cobalt(II,III) oxide (110) (Fd-3m)/germanium(110) (Fd-3m) heterojunction, fit 2
functional: r²SCAN+rVV10 with HSE06 band edges
valence offset (film less substrate): -2.08 eV
conduction offset (film less substrate): 0.448 eV

CoRhPd in No. 63
functional: r²SCAN + spin-orbit coupling
orbital moments (spins along b, Co): 0.084 μB
orbital moments (spins along b, Pd): 0.030 μB

Mg6HfS8 in Fm-3m
functional: HSE06
theoretical least direct gap: 3.40 eV

Al2Sn(BO3)2F2 in No. 141, Cl replacing O (Cl_O), Wyckoff 32i, x = 0.1, y = 0.13, z = 0.72, growth conditions giving the defect its lowest formation energy
functional: r²SCAN with HSE06 band edges
formation energy with Fermi level in mid gap: 2.41 eV

CdHg3Te4 in No. 160, at p = 0.5 GPa
functional: Stillinger-Weber (force field)
lowest optical phonon at the zone centre (negative if imaginary): 27.27 cm⁻¹

AuGaO2 in No. 166, temperature: 300, grain: 50
functional: r²SCAN
lattice thermal conductivity along c at 300 K by the Boltzmann equation in r2SCAN: 28.00 W/(m K)
share of the lattice thermal conductivity in r2SCAN at 300 K that is left in grains of 50 nm: 46 %

Ba24NiSn7O40 in No. 82
functional: r²SCAN
shear modulus: 29 GPa
Young's modulus: 72 GPa

epsilon-InSe in No. 187
functional: a fit to the RPA's screening (on r²SCAN's bands)
inverse range of the screening: 1.16 Å⁻¹

AuS in No. 12
functional: r²SCAN+rVV10
energy above hull: 0.0 meV/atom
cohesive energy: 3.53 eV/atom
density: 8.82 g/cm³
formation energy with spin-orbit coupling: -0.091 eV/atom

Ti3Sn7O20 in No. 65, at 600 kelvin
functional: r²SCAN
median free path (heat carriers): 22 nm
median speed (heat carriers): 3.6 km/s
median lifetime (heat carriers): 4.7 ps

PuPt(010) surface in No. 63, top layer Pu, then Pt
functional: r²SCAN
surface energy: 1.02 J/m²

MgRh2Si(110) surface in No. 225, 6.3 Å thick film
functional: r²SCAN+D3(BJ)
work function: 4.24 eV

Mn5Co in C2/m
functional: r²SCAN
elastic constant (C11): 171 GPa
elastic constant (C12): 77.8 GPa
elastic constant (C13): 39.9 GPa
elastic constant (C22): 146 GPa
elastic constant (C23): 70.7 GPa
elastic constant (C33): 168 GPa

PbBi2NiO6 in No. 146
functional: r²SCAN+U shifted to the HSE06 gap
onset of direct absorption at 1 per μm: 3.16 eV
theoretical onset above band gap: 0.15 eV
onset of direct absorption at 10 per μm: 3.35 eV
direct absorption at 589 nm: 0.00 per μm
efficiency of an ideal solar cell 0.5 μm thick by direct absorption: 3.0 %

CrSnSe3 in P21/m, at 600 K
functional: r²SCAN+rVV10
median speed (heat carriers along the best direction): 1.8 km/s
median lifetime (heat carriers along the best direction): 7.1 ps

U2N2Se in No. 164
functional: r²SCAN
largest atomic moment: 1.55 μB
magnetisation: 0.00 T
size of the spin polarisation at Fermi level: 0.00 %
lead of parallel spins over the best other order: -12.2 meV per magnetic atom
expt.: ordered moment = 2.3 μB (for U, 4 K, neutron diffraction)